Computed values

We ran r²SCAN+rVV10 on RbTlCdSe2 [C2/m] and found that its computed widest band gap in the vicinity of the Fermi level is 1.509 eV and its computed gap between the highest occupied and lowest unoccupied levels is 1.509 eV.
When the rubidium americium bromide Rb2AmBr6 [#12] is calculated with r²SCAN+rVV10 shifted to the HSE06 gap, the static index of refraction (electronic only) is 2.26, the clamped-ion dielectric permittivity ε(∞) is 5.09, the real part of the complex refractive index at 589 nm is 1.62, the double refraction at long wavelengths is 0.457, the birefringence at 589 nm is 0.234 and the direct-transition absorption onset at α = 1 × 10⁴ cm⁻¹ is 1.16 eV.
When D019 ZrNi3 [P63/mmc] (compare: elements) is calculated with RPBE, the volume calculated with the RPBE functional is 13.52 A^3/atom and the RPBE formation energy is -0.462 eV/atom. As measured, it has a volume of 13.27 Å³/atom (diffraction).
We ran HSE on ScAg5As [P4/mmm] (+2% biaxial strain in the (001) plane, other dimensions held) and found that its computed energy gap is 0.00 eV.
When the zirconium tin antimonide Zr3Sn4Sb2 [#5] is calculated with r²SCAN, the mean Bader charge on zirconium atoms is 1.28 e, the mean Bader charge on tin atoms is -0.54 e and the mean Bader charge on antimony atoms is -0.84 e.
When BaV2(P2O7)2 [#2] is calculated with r²SCAN+U, the Ba rms displacement from equilibrium along a, ⟨u_a²⟩^(1/2), at 298 K is 0.127 angstrom, the rms displacement u_rms of Ba along [010] at T = 298 K is 0.093 angstrom, the u_rms,∥c(Ba, 298 K) is 0.135 angstrom, the V rms displacement from equilibrium along a, ⟨u_a²⟩^(1/2), at 298 K is 0.066 angstrom, the rms displacement u_rms of V along [010] at T = 298 K is 0.065 angstrom and the u_rms,∥c(V, 298 K) is 0.072 angstrom.
When crystalline W3Ru on amorphous Al2O3 is calculated with r²SCAN with HSE06 band edges (remark: a learned potential made the glass; doubtful), the hole Schottky barrier is 3.942 eV.
When Bi3CmO6 [#146] is calculated with r²SCAN, the valence band effective density of states Nv at 300 K is 4.5e+19 cm⁻³, the spacing between the uppermost valence band and the next one of like spin is 0.11 eV and the energy offset to the valence-band maximum of the other spin channel is 0.07 eV.